Simulation summary

Task: estimate the DFT-r2SCAN result for InPt2Sc6 (#71).
Answer: volume 21.8 Å³ per atom

Q: What does DFT-r2SCAN give for CsYSe2O8 (#164)?
A: The volume is 20.2 Å³ per atom.

Q: What does PBEsol+D3 give for BBr3 (#176)?
A: The volume is 28.1 Å³ per atom.
Measurements on it find a volume of 30.65 Å³/atom (diffraction).

Q: What does DFT-r2SCAN give for TlCdAs (#166)?
A: The volume is 27.9 Å³ per atom.

Task: estimate the rev-vdW-DF2 result for Hf2STe3 (#12) ((100) plane strained biaxially by +2%).
Answer: volume 30.2 Å³ per atom

Task: estimate the WC result for AuCu4 (I4/m).
Answer: volume 12.6 Å³ per atom

Task: estimate the DFT-PBEsol result for Bi4CsTe6 (#12) ((100) plane strained biaxially by +2%).
Answer: volume 37.2 Å³ per atom
Experimentally, unstrained Bi4CsTe6 (C2/m) has a volume of 36.49 Å³/atom (293 K, diffraction).

Task: estimate the DFT-r2SCAN result for Cu3SnSeS3 (Cm).
Answer: volume 19.9 Å³ per atom

Q: What does DFT (LDA) give for In5Mg3Pd4 (#215)?
A: The volume is 20.3 Å³ per atom.

Q: What does DFT (LDA) give for CdI2-type SiS2?
A: The volume is 17.5 Å³ per atom.
In experiments on SiS2 (I-42d), the volume is 21.34 Å³/atom (diffraction).

Task: estimate the DFT-r2SCAN result for CuSr2P2O8 (#12) (remark: not the ground state).
Answer: volume 14.2 Å³ per atom

Q: What does r2SCAN+U give for RbHgCrF6 (P312)?
A: The volume is 18.4 Å³ per atom.

Task: estimate the DFT-r2SCAN result for BiNaGeO4 (#62).
Answer: volume 14.6 Å³ per atom

Task: estimate the DFT-r2SCAN result for Zn2Ag2La3 (#71).
Answer: volume 25.9 Å³ per atom

Q: What does DFT-r2SCAN give for Sn4Th5 (#193)?
A: The volume is 29.9 Å³ per atom.
Experimentally, it has a volume of 28.83 Å³/atom (diffraction).

Q: What does r2SCAN+rVV10 give for PbOsSc2 (#123)?
A: The volume is 20.4 Å³ per atom.